First-principles data

formula	space group	observed	method	lowest zone-center optical phonon frequency (negative if imaginary) [cm⁻¹]	average linear thermal expansion coefficient at 300 K [×10⁻⁶ K⁻¹]	CTE perpendicular to c at 300 K [×10⁻⁶ K⁻¹]	CTE ∥ c at 300 K [×10⁻⁶ K⁻¹]	Grüneisen constant γ at 300 K	CP(T = 300 K) [J/(mol K)]
TaB2	#166	TaB2 (AlB2 type, P6/mmm): heat capacity = 48.12 J/(mol K); TaB2 (P6/mmm): linear thermal expansion coefficient = 8.2 10⁻⁶/K (300 to 1300 K), linear thermal expansion coefficient = 5.85 10⁻⁶/K (polycrystal, in the basal plane, 298 to 1023 K, high-temperature X-ray diffraction), linear thermal expansion coefficient = 7.14 10⁻⁶/K (along c, 300 to 1000 K, X-ray diffraction)	DFT-r2SCAN	337.0	4.636	4.941	4.026	1.292	53.04